Calculated properties

Within hybrid DFT (HSE06), interstitial O in non-crystalline Y40O60 (remark: this method missed its lab check; a learned potential made the glass) is found to have a standard deviation over sites of the vertical level above valence band (charge -1 to -2) of 0.46 eV.
Np2Rb3Se6Y [C2/m, monoclinic] was studied in r²SCAN+rVV10, where its nearest neighbours (Y–Se) equals 2.89 Å, its nearest neighbours (Np–Se) equals 2.95 Å and its nearest neighbours (Rb–Se) equals 3.41 Å.
Within hybrid DFT (HSE06), the (110) surface of LiTaIrAl [F-43m] (19.4 Å film) is found to have a theoretical band gap of 0.0 eV.
Within r²SCAN+rVV10 shifted to the HSE06 gap, C10H11F4N3O6 [C2, monoclinic] is found to have an onset of direct absorption at 1 per μm of 5.85 eV, a theoretical onset above band gap of 0.12 eV, an onset of direct absorption at 10 per μm of 6.12 eV, a direct absorption at 589 nm of 0.00 per μm and an efficiency of an ideal solar cell 0.5 μm thick by direct absorption of 0.0 %.
Within DFT (r2SCAN), La4NiGa [C2/c] is found to have a width of hyperbolic range of 0.00 eV and a mean interband ε2 from 800 to 2500 nm of 50.
HgMg3STe3 [R3m] was studied in MACE-MPA-0 (machine-learned potential), where its shear modulus (Hill average) equals 13.96 GPa, its Young's modulus (Hill average) equals 37.24 GPa, its elastic constant C11 equals 60.38 GPa, its elastic constant C12 equals 29.77 GPa, its elastic constant C13 equals 22.89 GPa and its elastic constant C33 equals 64.32 GPa.
Within SevenNet-0 (machine-learned potential), Cu replacing Pt in AuCa2Pt [Amm2, orthorhombic] (1 in 6) is found to have a substitution energy of 1.3 eV.
NaSn2MoF8 [P-1] was studied in r²SCAN+U, where its mean electron mass equals 0.80 m_e.
TaCu5Zn4 [P4/mmm] was studied in DFT (r2SCAN), where its colour CIELAB (L*) equals 81, its colour CIELAB (a*) equals 12, its colour CIELAB (b*) equals 21 and its colour CIELAB (C*) equals 24.
Within DFT (r2SCAN), MgS (magnesium sulfide) [R3m, rhombohedral] (remark: without LO-TO splitting) is found to have a top optical phonon of 400 cm-1. When MgS (Fm-3m) is measured, the highest zone-centre phonon is 240 cm⁻¹ (infrared spectroscopy).
Within DFT (r2SCAN), CoZn6 [Fm-3m, cubic] is found to have a nearest neighbours (Co–Zn) of 2.60 Å and a nearest neighbours (Zn–Zn) of 2.60 Å.
Within DFT (r2SCAN), Ag6Au5Pt [Immm, orthorhombic] is found to have an absorption of a small sphere in water (400 to 700 nm) of 29 μm²/μm³ and an absorption of a small sphere in water (700 to 1350 nm) of 2.4 μm²/μm³.
orthorhombic CuFe2S3 was studied in r²SCAN + spin-orbit coupling, where its magnetic anisotropy constant equals 0.45 MJ/m³ and its magnetic anisotropy energy equals 0.15 meV per magnetic atom.
Ce2Cl4S [C2/c, monoclinic] was studied in r²SCAN+U, where its band centre from the valence band top (filled shells, Cl 3p) equals -3.23 eV.
Magnéli phase O13Ti7 was studied in r²SCAN+U, where its Curie Weiss temperature equals -2.8 K.
C14H11N2NdO11 [P-1, triclinic] was studied in r²SCAN+rVV10, where its mean Bader basin volume (N) equals 12.8 Å³, its mean Bader basin volume (H) equals 3.2 Å³, its mean Bader basin volume (Nd) equals 15.8 Å³, its mean Bader basin volume (C) equals 8.4 Å³ and its mean Bader basin volume (O) equals 16.1 Å³.